DFT (r2SCAN) predicts that Pt<sub>2</sub>CoTi in P4/mmm, No. 123 has a bulk elastic modulus of 228 GPa.

DFT (r2SCAN) predicts that PdAgLa<sub>2</sub>O<sub>6</sub> in P-1, No. 2 has a bulk elastic modulus of 149 GPa.

DFT (r2SCAN) predicts that Pd<sub>3</sub>MnGe<sub>2</sub> in P-62m, No. 189 has a bulk elastic modulus of 143 GPa.

PET-OMat-S (machine-learned potential) predicts that ZnCuNiTa in F-43m, No. 216 has a bulk elastic modulus of 168 GPa.

DFT (r2SCAN) gives In2Bi in P63/mmc a bulk elastic modulus of 41 GPa.

DFT (r2SCAN) predicts that pyrochlore gadolinium stannate has a bulk elastic modulus of 185 GPa. In the lab, it shows a bulk modulus of 192.8 GPa (powder, ultrasonic resonance).

PET-OMat-S (machine-learned potential) gives ZnSr<sub>3</sub>Sb<sub>2</sub>O<sub>9</sub> in P-3m1, No. 164 a bulk elastic modulus of 131 GPa.

r2SCAN+rVV10 gives Sc<sub>4</sub>SbTe<sub>3</sub> in I4/mmm, No. 139 a bulk elastic modulus of 70 GPa.

DFT (r2SCAN) predicts that RuMoHf<sub>2</sub> in P4/mmm, No. 123 has a bulk elastic modulus of 188 GPa.

DFT (r2SCAN) gives CrRu4Al3 in I4/mmm a bulk elastic modulus of 242 GPa.

r2SCAN+U predicts that In2CrF5 in P-1 has a bulk elastic modulus of 13 GPa.

DFT (r2SCAN) gives PdNi<sub>3</sub>Si<sub>4</sub> in P2<sub>1</sub>/m, No. 11 a bulk elastic modulus of 176 GPa.

r2SCAN+rVV10 predicts that Y<sub>4</sub>LaAs<sub>5</sub> in C2/m, No. 12 has a bulk elastic modulus of 80 GPa.

rVV10 gives Ge2Sn3S4Se6 in P3m1 a bulk elastic modulus of 36 GPa.

DFT (r2SCAN) predicts that LaSbO in I4/mmm, No. 139 has a bulk elastic modulus of 78 GPa.

vdW-DF2 predicts that Zn<sub>4</sub>Si<sub>2</sub>O<sub>7</sub>(OH)<sub>2</sub>·H<sub>2</sub>O in Imm2, No. 44 has a bulk elastic modulus of 76 GPa. In experiments on it, the bulk modulus is 74.2 GPa (hemimorphite, single crystal, 298 K, adiabatic, Hashin-Shtrikman average from single-crystal moduli, Brillouin spectroscopy).

DFT (r2SCAN) gives elpasolite InKCs<sub>2</sub>F<sub>6</sub> in Fm-3m, No. 225 a bulk elastic modulus of 38 GPa.

DFT-PBE predicts that Fe<sub>3</sub>Al (triiron aluminide) in Fm-3m, No. 225 has a bulk elastic modulus of 174 GPa. In the lab, Fe3Al (Fm-3m) shows a bulk modulus of 136 GPa (298 K, isothermal).

r2SCAN+rVV10 predicts that SnHgSe in P3m1, No. 156 has a bulk elastic modulus of 26 GPa.

DFT (r2SCAN) predicts that CsC8 in P6222 has a bulk elastic modulus of 104 GPa.

DFT (r2SCAN) predicts that CuNi<sub>12</sub>Ge<sub>3</sub> in P4/mmm, No. 123 has a bulk elastic modulus of 210 GPa.

DFT (r2SCAN) gives IrCaGe<sub>2</sub> in Cmcm, No. 63 a bulk elastic modulus of 96 GPa.

hybrid DFT (HSE06) gives GaHf<sub>4</sub>S<sub>8</sub> in F-43m, No. 216 (on the lattice of Ti4GaS8) a bulk elastic modulus of 123 GPa.

r2SCAN+U predicts that wolframite-type magnesium wolframate has a bulk elastic modulus of 150 GPa. In the lab, it shows a bulk modulus of 160 GPa (wolframite, powder, high-pressure x-ray diffraction).

GFN1-xTB (tight binding) gives NbV3C4 in Pm-3m a bulk elastic modulus of 235 GPa.

vdW-DF3-opt2 predicts that H-phase Ti<sub>2</sub>CS has a bulk elastic modulus of 190 GPa. As measured, Ti2CS (P63/mmc) has a bulk modulus of 191 GPa (MAX phase).

DFT (r2SCAN) predicts that CdLi<sub>2</sub>SiO<sub>4</sub> in Pnma, No. 62 has a bulk elastic modulus of 89 GPa.

SevenNet-0 (machine-learned potential) predicts that Al<sub>3</sub>RuY<sub>3</sub>Si<sub>2</sub> in P-62m, No. 189 has a bulk elastic modulus of 91 GPa.

DFT (r2SCAN) predicts that GaCuPt in C2/m, No. 12 has a bulk elastic modulus of 163 GPa.

DFT (r2SCAN) gives DyMg2Cu9 in P63/mmc a bulk elastic modulus of 114 GPa.

PET-OMAD-S (machine-learned potential) predicts that Rh<sub>2</sub>TiGe in I4/mmm, No. 139 has a bulk elastic modulus of 204 GPa.

DFT (r2SCAN) gives ZrCs<sub>2</sub>Te<sub>3</sub> in Cmcm, No. 63 a bulk elastic modulus of 15 GPa.